Computed values

- Si (100) with a TaON (111) overlayer: r2SCAN+rVV10 work of separation per unit area 1.29 J/m^2, minimum distance across the interface d_min 1.71 Å, potential step due to the interface dipole -0.113 eV
- AgMg2InS4 (space group Cm): r2SCAN's bands fitted to HSE06's (with spin-orbit coupling) band-gap energy of the bands employed, from HSE06 with spin-orbit coupling (SOC) 1.72 eV
- YbBi2O4Cl (space group P4/mmm), at 300 kelvin: DFT (r2SCAN) median velocity of phonons carrying heat along the worst-conducting direction 1.3 km/s, median τ of heat-carrying phonons along the direction of lowest κ 32 ps
- TiAg (space group Pmma): DFT (r2SCAN) V/N 17.1 A^3/atom; vs experimental value: TiAg (P4/mmm): volume = 17.17 Å³/atom (diffraction)
- BaCuSeF (space group P4/nmm): MS2 formation enthalpy -2.05 eV/atom
- BiMnSnO6 (space group Pc): r2SCAN+U avg. Bader charge (Bi) 2.63 e, avg. Bader charge (Mn) 1.92 e, avg. Bader charge (Sn) 2.60 e, avg. Bader charge (O) -1.19 e
- α-ZrSi: DFT (r2SCAN) CIELAB lightness 75, colour parameter a* 3, CIELAB b* 4, chroma C* 5
- Hf3Ti2SnB8 (space group P3m1): DFT (PBEsol) shear modulus 187 GPa, Young modulus 436 GPa
- Sr15Cu8ZnIr8O48 (space group P1): r2SCAN+U V/N 12.3 A^3/atom
- 2H-GaAs: HSE06 + SOC intrinsic Seebeck coefficient along the a axis at 600 K -756 μV K⁻¹, intrinsic Seebeck coefficient along the a axis at 900 K -529 μV K⁻¹, intrinsic Seebeck coefficient along the c axis at 600 K -760 μV K⁻¹, intrinsic Seebeck coefficient along the c axis at 900 K -521 μV K⁻¹
- Sn (101) on MgB7 (011): r2SCAN+rVV10 with HSE06 band edges (remark: this method failed a lab check: a barrier's change between two metals on one substrate) Ec − EF at the interface 1.42 eV, EF − Ev at the interface 0.737 eV
- AlV3O9 (space group C2/c): DFT (r2SCAN) elastic stiffness constant C11 85.6 GPa, elastic stiffness constant C12 37.2 GPa, elastic stiffness constant C13 16.5 GPa, elastic stiffness constant C22 110 GPa, elastic stiffness constant C23 35.6 GPa, elastic stiffness constant C33 83.5 GPa
- SrAg2S2 (space group I41/amd): DFT (PBEsol) formation enthalpy -0.91 eV/atom
- β-Ga2O3 (space group C2/m), defect pair of a Li dopant on a Ga site and a Fe dopant on a Ga site (Li_{Ga}–Fe_{Ga}): PBE0 complex binding energy (energy cost of separating the pair) for Fe_{Ga}^+1 + Li_{Ga}^+1 ⇌ (Fe_{Ga}–Li_{Ga})^+2 0.02 eV, complex binding energy (energy cost of separating the pair) for Fe_{Ga}^0 + Li_{Ga}^+1 ⇌ (Fe_{Ga}–Li_{Ga})^+1 0.27 eV, complex binding energy (energy cost of separating the pair) for Fe_{Ga}^0 + Li_{Ga}^0 ⇌ (Fe_{Ga}–Li_{Ga})^0 0.23 eV, complex binding energy (energy cost of separating the pair) for Fe_{Ga}^0 + Li_{Ga}^-1 ⇌ (Fe_{Ga}–Li_{Ga})^-1 0.27 eV, complex binding energy (energy cost of separating the pair) for Fe_{Ga}^0 + Li_{Ga}^-2 ⇌ (Fe_{Ga}–Li_{Ga})^-2 0.09 eV
- Ti3Sn7O20 (space group Cmmm), Al dopant on a Ti site (Al_{Ti}), at (0, 0, 0) on Wyckoff site 2a, growth optimized to form this defect: r2SCAN with HSE06 band edges (remark: further charges may be stable) formation energy at the VBM for charge state -1 2.28 eV
- Hf4Zr4C7N (space group Cm), neutral Hf vacancy defect (Vac_{Hf}) (site 3 of 4), 48-atom supercell: DFT (PBEsol) near-Fermi-level density of states (DOS, window half-width ≈ 0.4 eV) 0.286 states/eV per atom
- zinc-blende CrN: DFT (r2SCAN) (remark: metallic, and in good metals electrons carry most of the heat) B/G ratio 2.30, vl 8.22 km/s, shear sound velocity 4.32 km/s, average acoustic velocity 4.83 km/s, Debye temperature (ΘD) 655 K, κL,min 1.9 W/mK
- La3Zn2Si4 (space group C2/m): DFT (r2SCAN) (remark: metallic, and in good metals electrons carry most of the heat) B/G ratio 1.31, vl 5.61 km/s, shear sound velocity 3.45 km/s, average acoustic velocity 3.81 km/s, Debye temperature (ΘD) 405 K, κL,min 0.89 W/mK
- Sb2Te3 (space group R-3m), biaxially strained by +1.5% in the (10-10) plane: r2SCAN+D4 near-Fermi-level density of states (DOS, window half-width ≈ 0.2 eV) 0.261 states/eV per atom
- Ta2NbRu3 (space group Pmma): DFT (r2SCAN) magnitude of e²qQ/h at the Nb site 16.5 MHz, highest pure quadrupole resonance frequency of niobium 2.69 MHz
- K4MgNp3O12 (space group Im-3m): hybrid DFT (HSE06) calculated energy band gap 3.67 eV
- Sr2Ir3AuSn4 (space group P-4m2), 119Sn Mössbauer resonance: DFT (r2SCAN) ⟨δ⟩ relative to CaSnO3 or SnO2 1.65 mm/s
- Sc4Pd2PtAu (space group R-3m): DFT (r2SCAN) elastic stiffness constant C11 184 GPa, elastic stiffness constant C12 99.9 GPa, elastic stiffness constant C13 97.3 GPa, elastic stiffness constant C33 184 GPa, elastic stiffness constant C44 40.7 GPa, elastic stiffness constant C14 -3.2 GPa
- Ge-I: DFT (r2SCAN) largest eigenvalue of κ_lat (r2SCAN, phonon BTE, T = 300 K) 62.39 W/mK
- C5H4OS3 (space group P21/c): hybrid DFT (HSE06) calculated energy band gap 3.57 eV
- La2Ag2GeSi (space group P-6m2): DFT (r2SCAN) average imaginary part of the interband relative permittivity (800–2500 nm) 21
- Sr3ZnS4 (space group P4/mmm): DFT (PBEsol) calculated min. direct gap 1.487 eV
- Mn2Co2IrPtAl2 (space group P-4m2): DFT (r2SCAN) bulk modulus B 193 GPa
- NiPd3S4 (space group P42/m), at 600 kelvin: DFT (r2SCAN) median free path of the heat carriers 68 nm, κ-weighted median phonon speed 2.6 km/s, median lifetime of the phonons responsible for heat conduction 24 ps
- La3In4Ge (space group I4/mcm): DFT (r2SCAN) phonon energy ħω below which 50% of the resistivity ρ(77 K) arises 8.5 meV
- Zn3As2O8 (space group P-1): hybrid DFT (HSE06) strong-absorption onset (α = 10 μm⁻¹) 5.590 eV, reflectance at 589 nm 8.135 %, real part of the complex refractive index at 589 nm 1.798, extinction coefficient at 589 nm 0.000, real part of the complex refractive index at 193 nm 2.078, extinction coefficient at 193 nm 0.292
- Y3HfN4 (space group Cmmm): DFT (r2SCAN) (remark: without LO-TO splitting) highest phonon wavenumber at q = 0 (without LO–TO splitting) 599 cm⁻¹